Calculated properties

When NbMoSeTe3 (P-6m2) (-2.25% uniaxial strain along [1-100], other dimensions held) is calculated with rev-vdW-DF2, the calculated E$_{gap}$ is 0.0 eV.
We ran HSE06 on Li3Ho3ZrS8 (R-3m) (remark: 4f levels left out) and found that its calculated E$_{gap}$ is 2.5 eV.
When IrLaAs$_{2}$ (R$\bar{3}$m) is calculated with r2SCAN, the calculated E$_{gap}$ is 0.1 eV.
When Ca2Nb2O7 (C2/m) is calculated with r2SCAN, the calculated E$_{gap}$ is 4.6 eV. In experiments on Ca2Nb2O7 (phase not stated), the band gap is 4.3 eV (powder).
We ran HSE06 on LuZrFeGe2 (C2/m) and found that its calculated E$_{gap}$ is 0.0 eV.
When Cu$_{5}$Ru (Pm) is calculated with HSE12, the calculated E$_{gap}$ is 0.0 eV.
When Pu$_{2}$UTl$_{3}$Te$_{6}$ (C2/m) is calculated with HSE06, the calculated E$_{gap}$ is 1.3 eV.
When ordered InP$_{0.5}$Sb$_{0.5}$ (R3m) (at 3 gigapascals) is calculated with PBEsol, the calculated E$_{gap}$ is 0.0 eV.
When Os$_{3}$Ba$_{2}$RbO$_{12}$ (R$\bar{3}$m) is calculated with HSE06, the calculated E$_{gap}$ is 0.0 eV.
We ran HSE06+D3(BJ) on ordered Hf$_{0.75}$Zr$_{0.25}$S$_{1.25}$Te$_{0.75}$ (P3m1) and found that its calculated E$_{gap}$ is 0.0 eV.
When Be$_{2}$MgSe$_{3}$ (Cmc2$_{1}$) is calculated with r²SCAN+rVV10, the calculated E$_{gap}$ is 4.0 eV.
When Ag$_{2}$BaGeSe$_{4}$ (I$\bar{4}$2m) is calculated with HSE06, the calculated E$_{gap}$ is 1.0 eV. Experimentally, Ag2BaGeSe4 (I222) has a band gap of 1.57 eV (298 K, diffuse reflectance).
When Ga$_{3}$O$_{3}$N (R$\bar{3}$m) is calculated with r2SCAN, the calculated E$_{gap}$ is 2.5 eV.
When the (100) surface of Mg3Ag3Zn2 (Immm) (8.3 Å film) is calculated with HSEsol, the calculated E$_{gap}$ is 0.0 eV.
When Ca$_{4}$Sr$_{5}$ (I4/mmm) is calculated with r2SCAN, the calculated E$_{gap}$ is 0.0 eV.
We ran r2SCAN on Hg$_{3}$Au$_{4}$ (Immm) and found that its calculated E$_{gap}$ is 0.0 eV.
We ran HSE06 on AlBN$_{2}$ (R3m) (strained +0.75% in shear between [1$\bar{1}$00] and [0001]) and found that its calculated E$_{gap}$ is 4.2 eV.
When ordered YInSe$_{2.5}$S$_{0.5}$ (Cm) (-4.5% uniaxial deformation along [001]) is calculated with HSE06+D3(BJ), the calculated E$_{gap}$ is 1.3 eV.
We ran GW (G0W0@r²SCAN) on beta-Ga$_{2}$Se$_{3}$ (Cc) and found that its calculated E$_{gap}$ is 2.5 eV. Measurements on it find a band gap of 1.98 eV (β, 300 K, electrical).
We ran RS-DDH on BaHfSe3 (I4/mcm) and found that its calculated E$_{gap}$ is 1.4 eV.
We ran HISS on ordered Mg$_{0.5}$Cd$_{0.25}$Zn$_{0.25}$Se (Cm) and found that its calculated E$_{gap}$ is 3.0 eV.
When Al$_{4}$Cu (R$\bar{3}$m) (lattice fixed to that of AgAl$_{4}$) is calculated with PBEsol, the calculated E$_{gap}$ is 0.0 eV.
We ran HSE06 on ReLaNa$_{2}$N$_{4}$ (I$\bar{4}$) and found that its calculated E$_{gap}$ is 2.8 eV.
When KGdF4 (Pnma) is calculated with HSE06, the calculated E$_{gap}$ is 9.4 eV.
We ran HSE06 on Rb$_{7}$Na$_{3}$Er$_{4}$IO$_{3}$F$_{21}$ (R3m) (remark: 4f levels left out) and found that its calculated E$_{gap}$ is 6.4 eV.
When MgGeN$_{2}$ (R3m) (+1% uniaxial deformation along [0001]) is calculated with rev-vdW-DF2 (remark: doubtful: the gap is so narrow that the bands may be crossed or inverted), the calculated E$_{gap}$ is 0.1 eV. In experiments on MgGeN2 (Pna21), the band gap is 4.28 eV (film, optical transmittance).
We ran HSE06 on Ag$_{2}$SiTe$_{2}$Se (Cmc2$_{1}$) and found that its calculated E$_{gap}$ is 1.1 eV.
We ran HSE06 on CoRhCaP$_{2}$ (I$\bar{4}$m2) (strained +1.5% in shear between [110] and [001]) and found that its calculated E$_{gap}$ is 0.0 eV.
When C12H8Br2N2O2 (P21/c) is calculated with HSE06, the calculated E$_{gap}$ is 3.0 eV.
We ran GW (G0W0@r²SCAN) on AgInTe2 (I-42m) (+1% biaxial strain in the (110) plane, other dimensions held) and found that its calculated E$_{gap}$ is 1.8 eV. Measurements on unstrained AgInTe2 (I-42d) find a band gap of 0.99 eV (300 K, indirect, absorption).
We ran PBEsol on SnPb$_{2}$S$_{3}$ (Immm) (Imm2 starting structure) and found that its calculated E$_{gap}$ is 0.0 eV.
We ran PBEsol+DMFT on ZnFe$_{3}$ (Pm$\bar{3}$m) and found that its calculated E$_{gap}$ is 0.0 eV.